Computed values

Q: What does PET-OMAD-S (machine-learned potential) give for the Ag13In2 (100) surface in P-1, triclinic (9.9 Å film)?
A: The surface energy is 1.13 J/m².

Q: What does r²SCAN give for In4As3Bi in Amm2, orthorhombic?
A: The lowest optical phonon at the zone centre (negative if imaginary) is 24.52 cm⁻¹.

Task: estimate the r²SCAN, against HSE06's band edges result for an Au interstitial defect in ordered Sn0.75Ge0.25O2 in Immm, orthorhombic.
Answer: defect's deepest level, from the nearer band edge 1.04 eV

Q: What does TM give for Sr2HgPd4Sb3 in P-4m2?
A: The density of states within about 0.4 eV of the Fermi level is 0.459 states/eV per atom.

Task: estimate the HSE06 result for ordered Ba0.5Sr0.5LaPt4 in Immm, orthorhombic (on the lattice of BaSrLa2Au8).
Answer: density of states within about 0.4 eV of the Fermi level 0.415 states/eV per atom

Q: What does r²SCAN+rVV10 give for C34H28Cl4Cu2N2O8 in P-1, triclinic?
A: The shear modulus is 6.0 GPa, the Young's modulus is 15.4 GPa, the Poisson ratio is 0.29, the density is 1.71 g/cm³, the hydrostatic bulk modulus is 11.6 GPa and the universal anisotropy index is 4.0.

Task: estimate the LDA+U result for NiHgF6 in R-3, rhombohedral.
Answer: lowest optical phonon at the zone centre (negative if imaginary) 107.1 cm⁻¹

Task: estimate the HSE06 result for AgAlSiTe2Se2 in P1.
Answer: volume 28.6 Å³ per atom

Q: What does HSE06 give for a randomly mixed alloy of Te(O0.9375S0.0625)2 in P4_12_12, tetragonal?
A: The calculated band gap is 3.46 eV.

Task: estimate the GFN1-xTB (tight binding) result for zinc-blende CuCl in F-43m.
Answer: volume 20.9 Å³ per atom
Measurements on it find a volume of 19.90 Å³/atom (diffraction).

Q: What does r²SCAN+rVV10 give for a-Hf0.47Al0.31La0.13Si0.09O1.78 (remark: a learned potential made the glass)?
A: The density is 6.772 g/cm³, the Young's modulus is 128.679 GPa, the mean coordination of the cations is 5.751, the mean bond length is 2.078 Å and the formation energy is -3.532 eV/atom.

Q: What does r²SCAN give for La4Ir in I4_1/amd, tetragonal?
A: The states at the Fermi level per eV per atom of its element (La 5d) is 0.92, the states at the Fermi level per eV per atom of its element (La 4f) is 0.092 and the states at the Fermi level per eV per atom of its element (Ir 5d) is 0.14.

Task: estimate the HISS result for In4AlP3N2 in Cm (remark: doubtful: it includes the strain energy of another functional's geometry).
Answer: energy of mixing from In4AlP5 and In4AlN5 in the Imm2 structure 130.3 meV/atom

Q: What does r²SCAN+U shifted to the HSE06 gap give for Na3CeY2O6 in C2/m?
A: The refractive index at 589 nm (perpendicular to the ab plane) is 1.77, the refractive index at 589 nm (along a) is 1.88 and the refractive index at 589 nm (along b) is 1.88.

Q: What does r²SCAN give for the Ba2ScO4 (101) surface in I4/mmm, tetragonal (top layer ScO, then O)?
A: The work function is 5.04 eV.

Task: estimate the r²SCAN+rVV10 result for amorphous Zr43Si29Y28 oxide (remark: a learned potential made the glass).
Answer: density 4.53 g/cm³

Task: estimate the PBEsol result for La2MnAlO6 in P4/mmm (remark: doubtful).
Answer: volume 10.9 Å³ per atom

Task: estimate the r²SCAN result for ZrRuGa2 in P21/m.
Answer: electrons per atom (filled shells, Ga 4p) 2.2 and band centre from the Fermi level (filled shells, Ga 4p) -3.49 eV

Task: estimate the r²SCAN result for DyAuAl in Pnma, orthorhombic.
Answer: reflectance (450 nm) 45 %, reflectance (550 nm) 52 %, reflectance (633 nm) 58 % and reflectance (650 nm) 59 %

Q: What does r²SCAN+rVV10 give for BaAs2F8 in C2/m, monoclinic?
A: The hole density of states mass is 5.9 m_e, the effective density of valence states at 300 K is 3.6e+20 per cm³ and the distance to the next valence band is 0.18 eV.

Q: What does r²SCAN give for Y5Ge4 in Cmce, orthorhombic?
A: The unscreened plasma energy of free electrons is 2.19 eV, the least unscreened plasma energy over polarisations is 0.73 eV, the lowest plasmon is 14.83 eV, the sunlight absorbed by an opaque piece is 53 %, the daylight through a 10 nm film is 32 % and the width of hyperbolic range is 0.00 eV.

Task: estimate the HSEsol result for Zr4NiSi in I422, tetragonal.
Answer: calculated band gap 0.00 eV

Q: What does r²SCAN give for BaPd5 in P6/mmm?
A: The mean on site force constant (Ba) is 67 N/m and the mean on site force constant (Pd) is 116 N/m.

Task: estimate the r²SCAN+rVV10 result for ordered La2AsTe0.5S0.5 in Imma, orthorhombic.
Answer: resistivity times mean free path along worst axis 26.9 ×10⁻¹⁶ Ω m²